DFT results

formula; symmetry; case; method; remark; enthalpy of formation [eV per atom]; expt.
CsKSnI6; I-4; -; r²SCAN+rVV10; -; -1.02; -
Ca2Fe3As4; P2/c; -; r²SCAN; -; -0.61; -
TiTaRe2; P4mm; -; GGA-PBE; -; -0.21; -
V2ReO6; C2/m; -; r²SCAN; -; -2.29; -
Cs2LiLuCl6; Fm-3m; -; HSE; -; -2.28; -
Mn3Co4; R-3; -; r²SCAN; -; -0.13; -
BaMnSiTe4; I-4; -; r²SCAN+rVV10; -; -0.81; -
TiWTaC3; C2/m; -; PW91; doubtful: it includes the strain energy of another functional's geometry; -0.54; -
ScIn2GaCl6; Fm-3m; -; r²SCAN+rVV10; -; -1.50; -
KCrN2F4; I-4m2; -; r²SCAN+U; -; -2.11; -
La2Ga2Te; P63/mmc; -; r²SCAN+rVV10; -; -1.26; -
NiPtZn2; P4/mmm; -; r²SCAN; -; -0.44; -
trigonal rubidium hexafluorogermanate; -; -; r²SCAN; -; -3.00; -
mercury(I) oxide (Hg2O); P21/c; -; r²SCAN; -; -0.24; -
NaMg4Sb3; R-3m; without spin polarization; r²SCAN+rVV10; -; -0.54; -
sodium indate (NaInO2); R-3m; -; GGA-PBE; -; -1.62; -
MnP-type ruthenium monophosphide; -; -; HSE; -; -0.80; -
ordered Na0.75Li0.25H; Pm-3m; -; MS2; -; -0.31; -
CaTl2; P63/mmc; -; r²SCAN; -; -0.37; -
Tl2Bi2S; P-3m1; -; r²SCAN+rVV10; -; -0.21; -
B2 ScZn; Pm-3m; -; r²SCAN; -; -0.41; formation enthalpy -83 kJ/mol (298 K, high-temperature direct synthesis calorimetry)
PdGe2Te2Se2; R-3m; -; r²SCAN; -; -0.23; -
ordered Hg0.5Cd0.5Se; I-42d; without spin polarization; r²SCAN+rVV10; -; -0.43; -
NaTl2CoCl6; Fm-3m; -; r²SCAN+rVV10; -; -1.28; -
TlLaF4; P4/mmm; -; r²SCAN; -; -3.59; -
Lu2WRu3; P-3m1; -; GGA-PBE; -; -0.24; -
Na4NiOF4; Pmmn; -; r²SCAN+U; -; -2.55; -
La2Th; Immm; -; r²SCAN; -; 0.05; -
K3CrF6; P21/c; -; r²SCAN+U; -; -3.12; K3CrF6 (phase not stated): formation enthalpy -2977 kJ/mol
Au4GaSn3Sb; R3m; -; r²SCAN+rVV10; -; -0.08; -
PtRu2NiSi4; Pm; -; PET-OMat-S (machine-learned potential); -; -0.60; -
PtAu3Si; Cm; -; r²SCAN; -; -0.08; -